Q: What does MS2 give for Ba3Ag3Cd2GaGe6 (space group F222)?
A: The calculated VBM–CBM gap is 0.00 eV.

Measurements on Li2O (Fm-3m) find a band gap of 8.0 eV.
Task: estimate the HSE06 result for Li2O (space group P42/mnm).
Answer: calculated VBM–CBM gap 5.22 eV

Q: What does HSE06 give for BaSr3O3 (space group Imm2) (biaxially strained by +0.5% in the (001) plane)?
A: The calculated VBM–CBM gap is 0.63 eV.

Task: estimate the r2SCAN result for Zr6CuSn2 (space group P-62m).
Answer: calculated VBM–CBM gap 0.00 eV

Task: estimate the HSE06 result for LaInOSe2 (space group P4/nmm).
Answer: calculated VBM–CBM gap 1.73 eV

Q: What does HSE06 give for Ba2SrMoO6 (space group P21/c)?
A: The calculated VBM–CBM gap is 3.61 eV.

Task: estimate the rev-vdW-DF2 result for CdBi2S4 (space group R-3m).
Answer: calculated VBM–CBM gap 0.75 eV

When PbTe (Fm-3m) is measured, the band gap is 0.26 eV.
Task: estimate the G0W0@r2SCAN result for rock-salt PbTe (space group Fm-3m) (on the r2SCAN+rVV10 structure).
Answer: calculated VBM–CBM gap 1.25 eV